B1 HfC: calculated and measured properties

Entropy at 300 K
- calculated, r2SCAN meta-GGA: 39.36 J/(K mol HfC)
- calculated, DFT (PBEsol): 38.84 J/(K mol HfC)
- calculated, DFT (PBE): 40.46 J/(K mol HfC)
- calculated, PET-OMAD-S (machine-learned potential): 41.58 J/(K mol HfC)
- expt.: 41.21 J/(mol K) (standard entropy, 298 K)

Shear modulus
- calculated, HSE06 hybrid DFT: 202 GPa
- calculated, PET-OMAD-S (machine-learned potential): 160 GPa
- calculated, vdW-DF2: 166 GPa
- calculated, DFT (PBEsol): 192.7 GPa
- calculated, DFT (PBE): 184.6 GPa
- calculated, vdW-DF-cx: 190 GPa
- calculated, PBE0: 205 GPa
- calculated, PET-MAD-S 1.6 (machine-learned potential): 176.5 GPa
- calculated, r2SCANh: 202 GPa
- calculated, DFT-LDA: 198.8 GPa
- calculated, rev-vdW-DF2: 187 GPa
- calculated, PBE+SOC: 182.7 GPa
- calculated, revPBE: 178 GPa
- calculated, r2SCAN meta-GGA: 195 GPa
- expt.: 193 GPa (300 K)
- expt.: 179 GPa (ceramic, 298 K, self-bonded sintered compact)
- expt.: 195 GPa (B1 NaCl, 298 K)

C12
- calculated, PW91: 107.3 GPa
- calculated, HSE06 hybrid DFT: 106 GPa
- calculated, OFR2: 110 GPa
- calculated, DFT (PBEsol): 105.8 GPa
- calculated, DFT-LDA: 111.7 GPa
- calculated, r2SCAN meta-GGA: 110.9 GPa
- calculated, optB88-vdW: 104.7 GPa
- calculated, PBE0: 105 GPa
- calculated, DFT (PBE): 104.2 GPa
- calculated, MS2: 106 GPa
- calculated, optB86b-vdW: 105 GPa
- calculated, vdW-DF2: 103 GPa
- calculated, SCAN: 113 GPa
- calculated, vdW-DF-cx: 105 GPa
- expt.: 114 GPa (B1 NaCl, 298 K)

C44
- calculated, rVV10: 166 GPa
- calculated, revPBE+D3: 176 GPa
- calculated, PET-MAD-S 1.6 (machine-learned potential): 159.3 GPa
- calculated, DFT (PBE): 172.6 GPa
- calculated, DFT (PBEsol): 175.6 GPa
- calculated, vdW-DF2: 163 GPa
- calculated, B3LYP: 192 GPa
- calculated, optB88-vdW: 172.6 GPa
- calculated, PET-OMAD-S (machine-learned potential): 131.2 GPa
- calculated, r2SCAN meta-GGA: 189.2 GPa
- calculated, LAK: 190 GPa
- calculated, HSE06 hybrid DFT: 195 GPa
- calculated, PBE0: 198 GPa
- calculated, DFT-LDA: 178.9 GPa
- expt.: 180 GPa

Debye temperature
- calculated, r2SCAN meta-GGA: 560.1 K
- calculated, CHGNet 0.3.0 (machine-learned potential): 383.1 K
- calculated, DFT (PBEsol): 550.5 K
- calculated, MS2: 559.9 K
- calculated, WC: 549 K
- calculated, DFT (PBE): 541.2 K
- calculated, LAK: 561.7 K
- calculated, AM05: 554.2 K
- calculated, SevenNet-0 (machine-learned potential): 494.1 K
- calculated, PET-MAD-S 1.6 (machine-learned potential): 528 K
- calculated, PBE+SOC: 537.9 K
- calculated, SevenNet-l3i5 (machine-learned potential): 525.2 K
- calculated, optB88-vdW: 544.9 K
- calculated, DFT-LDA: 557.7 K
- expt.: 552 K (NaCl type, from elastic constants)
- expt.: 549 K (NaCl type, calorimetric)
- expt.: 461 K (NaCl type, 298 K, diffraction, X-ray Debye-Waller factors)
- expt.: 553 K (from elastic constants, per gram-atom basis, average or preferred value)